Simulation summary

Compound; Space group; Case; Functional; Remark; Mean atomic volume [Å^3/atom]; expt.
Ba2MgO3; Immm; -; r²SCAN; -; 17.6; -
Sc6Cu2ZnAg3; I4mm; -; HSE06; -; 19.1; -
SrTa2O6; P4/mmm; -; LDA; -; 13.3; SrTa2O6 (Pnma): volume 13.12 Å³/atom (diffraction)
CdZnS2; P-4m2; -; PET-OMat-S (machine-learned potential); -; 23.0; -
Y2BiTe; R-3m; -; r²SCAN; -; 30.5; -
Cu; -; -; PBEsol; -; 11.3; volume 11.81 Å³/atom (diffraction)
SrCdO2; Pmmn; -; r²SCAN; -; 14.9; -
BaMnH9; P63/mmc; -; r²SCAN; -; 9.3; -
Ca2Pt4CuSn3; P-4m2; -; r²SCAN; -; 20.8; -
ZnCd5S2Te4; P3m1; -; r²SCAN; -; 30.7; -
C14H10In2Cl4O4; P-1; -; LDA; -; 12.0; -
Si3GeC2; Cmc21; -; PBEsol; -; 13.2; -
In3Ag2Co2Sb3; P3m1; -1.2% uniaxial strain along [1-100]; PBEsol; -; 20.6; -
Ba1.5Sr0.5CuO3; Immm; random alloy; r²SCAN; -; 16.4; -
Mg2SCl2; R-3m; -; r2SCAN+D4; -; 20.2; -
Rh4Ni2In2BC; I4/mmm; -; r²SCAN; -; 13.0; -
NbFePd4; Pmmm; -; r²SCAN; -; 14.9; -
Ga4C3; R-3m; -; r2SCAN-L; -; 12.5; -
YBO3; Pnma; -; r²SCAN; -; 12.0; YBO3 (Cmcm): volume 10.89 Å³/atom (diffraction)
Cd3Nd; Fm-3m; -; PBEsol+U; not the ground state; 24.2; -
Ru; Fm-3m; -; PBEsol; -; 13.4; Ru (P63/mmc): volume 13.57 Å³/atom (diffraction)
Li2H2Te; Immm; -; r²SCAN; -; 15.2; -
SrCaAuN; Cmcm; -; PBEsol; -; 21.0; -
Zn2Sn2As3P; C2; -; LC-ωPBE; -; 23.4; -